Computed values

At the r2SCAN meta-GGA level, HoHg2 [P6/mmm] shows an elastic stiffness C11 of 152 GPa, an elastic stiffness C12 of 72.4 GPa, an elastic stiffness C13 of 44.5 GPa, an elastic stiffness C33 of 93.1 GPa and an elastic stiffness C44 of 27.7 GPa.

At the r2SCAN with HSE06 band edges level, a missing Bi atom in SrBi<sub>2</sub>O<sub>6</sub> [P-31m, trigonal] shows a number of unpaired electrons (q = +3) of 2, a number of unpaired electrons (q = +2) of 1, a number of unpaired electrons (q = +1) of 0.00 and a number of unpaired electrons (q = 0) of 1.

According to HSE06 hybrid DFT, LiYbNb<sub>2</sub>O<sub>6</sub>F [I-4m2, tetragonal] has a calculated lowest direct bandgap of 0.22 eV.

According to HSE12s, Y<sub>2</sub>Pt<sub>3</sub>Si [R-3m, rhombohedral] (at the lattice parameters of Y<sub>2</sub>Rh<sub>3</sub>Si) has a calculated VBM–CBM gap of 0.00 eV.

According to r2SCAN meta-GGA, CdBe<sub>4</sub>S<sub>4</sub>Se [I-4m2, tetragonal] has a low-frequency dielectric constant of 8.2.

According to r2SCAN+U, Ba<sub>2</sub>Ti<sub>2</sub>O<sub>5</sub> [Imma, orthorhombic] has a mean atomic volume of 15.0 A^3/atom.

At the PBEsol+D3(BJ) level, fluorite-type GeO<sub>2</sub> shows a density of electronic states g(E) within roughly 0.2 eV on either side of the Fermi level of 0.089 states/eV per atom.

At the HSE06 + SOC level, holes in HgCd2Te2Se [Cmc21] shows a Seebeck coefficient S at room temperature and doping concentration 1e+18 cm⁻³ of 458 μV K⁻¹, a Seebeck coefficient S at room temperature and doping concentration 1e+19 cm⁻³ of 271 μV K⁻¹, a Seebeck coefficient S at room temperature and doping concentration 1e+20 cm⁻³ of 115 μV K⁻¹ and a Seebeck coefficient S at room temperature and doping concentration 1e+21 cm⁻³ of 30 μV K⁻¹.

At the r2SCAN meta-GGA level, PtPdGe2Si2 [R-3m] shows a heat of formation of -0.20 eV atom⁻¹.

According to r2SCAN meta-GGA, Er3Si5 on Si(001), with segregated Bi has a specific interfacial energy of 1.02 J/m².

At the MACE-MPA-0 (machine-learned potential) level, Mg<sub>2</sub>RuSn [P6<sub>3</sub>/mmc, hexagonal] shows a mean atomic volume of 19.8 A^3/atom.

At the r2SCAN meta-GGA level, GdGaO<sub>3</sub> [R-3c, rhombohedral] shows an absolute value of eQV_zz/h at the gallium nucleus of 5.56 MHz, a maximum gallium nuclear quadrupole resonance (NQR) frequency of 2.78 MHz, an EFG V<sub>zz</sub> (O) of 4.92 ×10²¹ V/m², an O-site field-gradient asymmetry parameter of 0.36, an absolute value of eQV_zz/h at the oxygen nucleus of 3.05 MHz and a maximum oxygen nuclear quadrupole resonance (NQR) frequency of 0.893 MHz.

At the r2SCAN with HSE06 band edges level, a Se dopant on a Sb site in Pa<sub>3</sub>Rh<sub>3</sub>Sb<sub>4</sub> [I-43d, cubic] (growth conditions most conducive to defect formation) (remark: further charges may be stable) shows a defect formation energy ΔH<sub>D</sub>,q (q = +1, E<sub>F</sub> = E<sub>V</sub>) of 0.20 eV and a defect formation energy ΔH<sub>D</sub>,q (q = 0, E<sub>F</sub> = E<sub>V</sub>) of 1.09 eV.

At the r2SCAN+rVV10 level, Al4Sb3As [P-43m] shows a linear pressure coefficient of E<sub>g</sub> of 40.3 meV/GPa, a calculated volumetric deformation potential of the energy gap of -2.47 eV and a K of 61.3 GPa.

According to SevenNet-0+D3(BJ) (machine-learned potential), As2OSe2 [P21] has an incompressibility of 25 GPa.

According to r2SCAN meta-GGA, BaSiH<sub>6</sub> [R-3m, rhombohedral] has a heat of formation of -0.30 eV atom⁻¹.

At the r2SCAN meta-GGA level, a random mixed crystal of Bi<sub>2</sub>O<sub>2.25</sub>S<sub>0.75</sub> [P2<sub>1</sub>/c, monoclinic] (remark: The cell didn't keep the structure that is given, since its atoms moved up to 1.2 Å from their sites, so its values are those of a distorted form) shows a mixing energy of 63.4 meV per atom, a regular solution parameter Ω of 0.563 eV per shared site, a volumetric mass density of 7.89 g cm⁻³ and a volume in excess of the Vegard's law prediction of 5.8 %.

At the r2SCAN+rVV10 level, InAsS [P2<sub>1</sub>/m, monoclinic] (remark: may be too low, without LO-TO splitting) shows a largest phonon frequency in the Brillouin zone of 296 1/cm.

At the r2SCAN+rVV10 level, BaSr<sub>2</sub>CaSe<sub>4</sub> [P2/m, monoclinic] shows an average electron effective mass of 0.42 m₀.

According to r2SCAN meta-GGA, Hf<sub>6</sub>C<sub>4</sub>P [Cmcm, orthorhombic] has a mean atomic volume of 14.2 A^3/atom.

At the r2SCAN+rVV10 level, Cs2RbVTe3Se [Pmn21] (temperature: 300) shows a LTC in the direction of easiest heat flow at room temperature from the phonon Boltzmann equation at the r2SCAN level of 0.21 W m-1 K-1, an average lattice thermal conductivity κ<sub>L</sub> at room temperature without isotope scattering (Boltzmann transport equation, r2SCAN) of 0.20 W m-1 K-1, a relative weight of four-phonon processes in the scattering of heat-conducting phonons at room temperature (r2SCAN Boltzmann transport) of 20.0 %, a MFP below which phonons contribute 50% of κ<sub>lat</sub> at room temperature (r²SCAN, BTE) of 8.0 nm, a r2SCAN-BTE κ<sub>l</sub> ∥ a at room temperature of 0.20 W m-1 K-1 and a r2SCAN lattice thermal conductivity κ<sub>L</sub> in the b direction at room temperature from the phonon Boltzmann equation of 0.20 W m-1 K-1.

According to HSE06 + SOC, GeP7 [P21/c] has an intrinsic σ/τ along the most conductive axis at 600 K of 0.00019 ×10¹⁸ per Ω m s, an intrinsic σ/τ along the most conductive axis at 900 K of 0.013 ×10¹⁸ per Ω m s, an undoped electrical conductivity over relaxation time along the second principal axis at 600 K of 0.00016 ×10¹⁸ per Ω m s, an undoped electrical conductivity over relaxation time along the second principal axis at 900 K of 0.010 ×10¹⁸ per Ω m s, a σ/τ (no doping, third principal direction, T = 600 K) of 7.9e-05 ×10¹⁸ per Ω m s and a σ/τ (no doping, third principal direction, T = 900 K) of 0.0050 ×10¹⁸ per Ω m s.

At the r2SCAN+D3 level, YFe<sub>3</sub> [R-3m, rhombohedral] shows a lattice parameter along the a axis of 5.158 angstrom and a c of 24.258 angstrom. As measured, YFe3 (R-3m) has a = 5.133, c = 24.6 Å (PuNi3 type).

According to r2SCAN meta-GGA, PbC<sub>4</sub>NH<sub>5</sub>S<sub>2</sub> [P-1, triclinic] has an incompressibility of 15 GPa.

At the r2SCAN+rVV10 level, In<sub>3</sub>TeSe<sub>3</sub> [R-3, rhombohedral] shows a mean atomic volume of 29.6 A^3/atom.

According to r2SCAN meta-GGA, the Mo<sub>2</sub>AlC(0001) surface [R3m, rhombohedral] (Al termination above Mo) has a work function Φ of 4.46 eV.

According to r2SCAN+rVV10, Mn<sub>3</sub>VTe<sub>8</sub> [R-3m, rhombohedral] has a shear modulus G of 13.8 GPa, a Young's modulus E of 36.1 GPa, a Poisson's ratio of 0.31, a volumetric mass density of 6.36 g cm⁻³, a K of 30.9 GPa and an A^U of 1.3.

According to HSE06 hybrid DFT, FeAl<sub>2</sub>F<sub>9</sub> [P-3m1, trigonal] has a calculated lowest direct bandgap of 5.69 eV.

According to HSE06 + SOC, the InGaN (In fraction 0.1875)–AlGaN (Al fraction 0.5) heterointerface on GaN(10−10) has a conduction band offset of the second layer with respect to the first layer of 0.971 eV, a calculated band gap of the first layer of 2.484 eV and a calculated band gap of the second layer of 3.979 eV.

According to r2SCAN meta-GGA, TiPt<sub>2</sub> [Immm, orthorhombic] has an incompressibility of 234 GPa.

According to r2SCAN+rVV10 with HSE06 band edges, a missing As atom in alpha-As<sub>2</sub>Se<sub>3</sub> (4e (0.11, 0.18, 0.49), under optimal growth conditions for forming this defect) (remark: further charges may be stable) has a defect formation energy ΔH<sub>D</sub>,q (q = +1, E<sub>F</sub> = E<sub>V</sub>) of 0.26 eV, a defect formation energy ΔH<sub>D</sub>,q (q = 0, E<sub>F</sub> = E<sub>V</sub>) of 1.08 eV, a defect formation energy ΔH<sub>D</sub>,q (q = -1, E<sub>F</sub> = E<sub>V</sub>) of 1.88 eV and a defect formation energy ΔH<sub>D</sub>,q (q = -3, E<sub>F</sub> = E<sub>V</sub>) of 5.00 eV.

At the a Pourbaix diagram (r2SCAN, with tabulated energies of ions and oxides) level, GaAl<sub>3</sub>O<sub>6</sub> [R3, rhombohedral] (pH: 7) shows a Pourbaix decomposition energy at pH 7 and 1.23 V of 0.02 eV atom⁻¹, a fraction of non-O, non-H atoms dissolved or released as gas at pH 7 and 1.23 V of 0.00 % and a volume of O-bearing solid corrosion products normalized to the volume of material consumed (pH 7, 1.23 V) of 1.9.